MgZn2S2Se (I-4m2); HSE06@PBE; calculated minimum direct band gap: 3.105 eV
alpha-Ti(0001) slab (P6_3/mmc, No. 194), 11.5 Å film; GGA-PBEsol; calculated energy band gap: 0.00 eV [observed: bulk Ti (P63/mmc): band gap 0 eV (a metal, no gap)]
Cr2V3Se6 (R3, No. 146); HSE06; calculated smallest direct gap: 0.64 eV
NiPd (P4/nmm), double counting: fixed, kelvin: 600; PBEsol+DMFT at 600 K with a fixed double counting, paramagnetic; paramagnetic DMFT band gap: 0.0 eV; m*/m_band (DMFT): 2.3; linear specific-heat coefficient γ (DMFT, per f.u.): 37.0 mJ/(mol K²); largest long-lived local moment along one axis in paramagnetic DMFT: 0.6 μB; largest instantaneous local magnetic moment along one axis from DMFT: 1.07 μB
VCoP (Pnma, No. 62), no spin; GGA-PBE; volume per atom: 11.4 Å³/atom
Ac4Ni3O9 (I4mm, No. 107); r²SCAN; ρ: 9.16 g/cm3; energy relative to the most stable decomposition products: 43 meV atom⁻¹; atomisation energy per atom: 6.03 eV atom⁻¹
LiBaBi (P6_3/mmc, No. 194); LDA; elastic stiffness c13: 21.52 GPa; elastic stiffness c33: 43.55 GPa; elastic stiffness c44: 28.34 GPa; polycrystalline Poisson's ratio ν (Hill average): 0.199; polycrystalline longitudinal elastic wave velocity vl: 3.245 km/s; transverse sound velocity vt of the polycrystalline aggregate: 1.989 km/s
NiAs-type NiTe; GGA-PBEsol; volume per atom: 17.7 Å³/atom [observed: volume 18.15 Å³/atom (diffraction)]
Ge3Si (P-4m2, No. 115), +4.5% uniaxial strain along [001]; GGA-PBEsol; elastic stiffness c44: 60.01 GPa; E_strained − E_unstrained: 14.08 meV atom⁻¹; uniaxial tensile stress (negative in compression): 4.699 GPa; polycrystalline Poisson's ratio ν (Hill average): 0.195; polycrystalline longitudinal elastic wave velocity vl: 5.466 km/s; transverse sound velocity vt of the polycrystalline aggregate: 3.363 km/s
HfNbC2 (P4/nmm), 2 + 2 superlattice; PBEsol+SOC; density of states within about 0.4 eV of the Fermi energy: 0.306 states/eV per atom
PdCrO4 (Imma, No. 74); r²SCAN; volume per atom: 12.2 Å³/atom
KCuO (Cmcm, No. 63); r²SCAN; VB1–VB2 splitting at the VBM: 0.46 eV; mean effective mass m* of the heavier charge carrier: 1.18 m0
tetragonal CsO2 (I4/mmm, No. 139); GGA-PBEsol; density of states within about 0.2 eV of the Fermi energy: 2.098 states/eV per atom; mean magnitude of the group velocity on the Fermi surface: 0.981 10⁵ m/s; elastic stiffness c11: 32.47 GPa; elastic stiffness c12: 25.62 GPa; elastic stiffness c13: 5.43 GPa; elastic stiffness c33: 69.00 GPa
C3H3N3 (R-3c); r2SCAN+rVV10; volume per atom: 9.8 Å³/atom
TiVB4 (Immm, No. 71); r²SCAN; highest Γ-point phonon frequency without LO–TO splitting: 915 1/cm; min. optical phonon freq.: 294 1/cm; rms vibrational wavenumber: 581 1/cm
GaP; HSE06; calculated minimum direct band gap: 2.897 eV [observed: smallest direct gap 2.8 eV]
W2O5F (P4/mmm, No. 123); GGA-PBE; formation energy per atom: -2.26 eV atom⁻¹
TaWMoRu (F-43m, No. 216); vdW-DF-cx; volume per atom: 15.6 Å³/atom
O3-NaRhO2; r²SCAN; modulus of rigidity: 76 GPa; Young's modulus (Y): 192 GPa
cristobalite-type BAsO4, at 6 GPa; GGA-PBEsol; calculated minimum direct band gap: 4.757 eV
SnZnS2 (P-4m2, No. 115); r²SCAN; ρ: 4.023 g/cm3; average nearest-neighbor distance: 2.470 Å; cell length a: 3.989 Å; length of lattice vector c: 6.439 Å; average Sn-site bond length (4 nearest neighbors): 2.792 Å
CoCrO4 (I-4, No. 82); r2SCAN+U; net magnetic moment μ: 0.00 μB per atom
Sn(NH2)2F2 (C2/m, No. 12); HSE06+D3; net magnetic moment μ: 0.00 μB per atom
CaPtAl (Cmcm, No. 63); r²SCAN; ρ: 7.14 g/cm3; atomisation energy per atom: 4.76 eV atom⁻¹; Fermi-level density of states: 0.459 per eV per atom
CaMg2As2 (P-3m1, No. 164); GGA-PBEsol; cell length a: 4.338 Å; length of lattice vector c: 7.041 Å; ρ: 3.453 g/cm3; average nearest-neighbor distance: 2.722 Å; min. As–1NN distance: 2.640 Å; longest As bond length in the first coordination shell: 3.048 Å [observed: a = 4.34, c = 7.13 Å (diffraction), density 3.4 g/cm³ (Al2CaSi2 type, X-ray density)]
Na2CaH4 (Cmmm, No. 65), gap: G0W0, wavelength: 589, thickness: 500; r2SCAN with independent particles and G0W0's gap, at 589 nm; n at 589 nm (for ħω < direct Eg): 1.65; birefringence at 589 nm (if below the direct band gap): 0.045
ZnV2O6 (R3, No. 146); r2SCAN+rVV10; formation energy per atom: -2.28 eV atom⁻¹
LaLuN2 (R-3m, No. 166); r2SCAN+rVV10; ρ: 9.06 g/cm3; energy relative to the most stable decomposition products: 89 meV atom⁻¹; atomisation energy per atom: 6.38 eV atom⁻¹
FeNiZnSn(110) slab (P4mm, No. 99), 4.3 Å film; WC; net magnetic moment μ: 0.67 μB per atom
K2Se (Fm-3m, No. 225), on the lattice of K2S; LDA; static relative permittivity: 5.1
Rb6TeSe2 (Immm, No. 71); GGA-PBEsol; ρ: 3.307 g/cm3; average nearest-neighbor distance: 3.471 Å; cell length a: 5.740 Å; b: 8.132 Å; length of lattice vector c: 17.18 Å; mean nearest-neighbour (NN) distance of selenium for a coordination number of 8: 3.473 Å
rock-salt ZrN (Fm-3m, No. 225), -0.75% biaxial strain in the (001) plane; GGA-PBEsol; calculated energy band gap: 0.00 eV [observed: unstrained ZrN (Fm-3m): band gap 0 eV (a metal, no gap)]